Calculated properties

At the r2SCAN meta-GGA level, PtAg4 in R-3m shows an imaginary part of the interband dielectric function at 3 eV of 5.3 and an imaginary part of the interband dielectric function at 5 eV of 4.7. At the r2SCAN with HSE06 band edges level, a sulfur-on-gallium antisite defect (SGa) in silver gallium sulfide in Pna21 (growth conditions most conducive to defect formation) shows a defect formation energy ΔHD,q (q = +1, EF = EV) of 1.53 eV, a defect formation energy ΔHD,q (q = 0, EF = EV) of 2.20 eV, a defect formation energy ΔHD,q (q = -1, EF = EV) of 3.29 eV, a defect formation energy ΔHD,q (q = -2, EF = EV) of 5.49 eV and a defect formation energy ΔHD,q (q = -3, EF = EV) of 7.85 eV. At the r2SCAN meta-GGA level, Co7Al in Im-3m shows a largest atom-resolved magnetic moment of 2.11 μ_B, a μ_0M_s of 1.68 T, an unsigned degree of spin polarisation at EF of 64 % and an energy gain of the FM state over the most stable alternative spin configuration of 145 meV per magnetic atom. According to r2SCAN+rVV10, monoclinic HfZrO4(001)/δ-NbN(100) (remark: an idealized interface; this method failed its lab check) has an inverse interface capacitance (electronic and ionic response) of -0.1 m²/F and an excess equivalent oxide thickness Δteq with ions relaxed in the field of 0.0 Å. At the r2SCAN+rVV10 level, NaGeVSe3 in P21/m shows an energy above hull (E_hull) of 35 meV per atom, an E_coh of 3.89 eV per atom and a D_calc of 4.66 g/cc. According to r2SCAN meta-GGA, Sr2CuFeO3S in P4/nmm has a theoretical minimum vertical gap between the valence and conduction bands of 0.99 eV. At the r2SCAN+rVV10 level, C6H8CdClO3P in C2/c shows a mean atomic volume of 11 A^3/atom. In the lab, C6H8CdClO3P (C2/c) shows a volume of 11.03 Å³/atom (diffraction). According to DFT (PBEsol), TaAl in P21/m has an electrical resistivity at 300 K of 26 μΩ-cm. As measured, TaAl (phase not stated) has a resistivity of 27 μΩ cm. At the r2SCAN+rVV10 level, ThI3Cl in C2/m shows an occupied Cl 3p band center relative to the valence band maximum of -3.57 eV. At the r2SCAN+rVV10 level, Tl3In2Br6 in C2/m shows a plasma frequency ωp of 1.87 eV, a root-mean-square Fermi velocity of 6.70 ×10⁵ m/s, a ρλ of 94.7 ×10⁻¹⁶ Ω m², a lowest free-carrier plasma energy of 0.09 eV, a Drude plasma energy (maximum over directions) of 2.29 eV and a resistivity × MFP along the best axis of 62.4 ×10⁻¹⁶ Ω m². According to r2SCAN meta-GGA, Li6B4O9 in P21/c has a nearest-neighbour B–O distance of 1.33 Å and a nearest-neighbour Li–O distance of 1.88 Å. At the r2SCAN + spin-orbit coupling level, Ba2ZrTaS6 in P21/c (remark: The undoped crystal's own electrons and holes change the coefficient by 10 μV/K or more up to 10²¹ per cm³ at 300 K, up to 10²¹ at 600 K and up to 10²¹ at 900 K, and the second set's often at heavier doping and lower temperature too. Those values, of which some even have their sign reversed, hang on the overlap, and on giving electrons and holes the same relaxation time. r2SCAN can close a real gap. HSE06 gives these bands no gap) shows a σ/τ (undoped, best-conducting axis, 300 K) of 200 ×10¹⁸ per Ω m s, a σ/τ (undoped, best-conducting axis, 600 K) of 200 ×10¹⁸ per Ω m s, a σ/τ (undoped, best-conducting axis, 900 K) of 190 ×10¹⁸ per Ω m s, a second-largest eigenvalue of the σ/τ tensor at zero doping and 300 K of 200 ×10¹⁸ per Ω m s, a second-largest eigenvalue of the σ/τ tensor at zero doping and 600 K of 190 ×10¹⁸ per Ω m s and a second-largest eigenvalue of the σ/τ tensor at zero doping and 900 K of 190 ×10¹⁸ per Ω m s.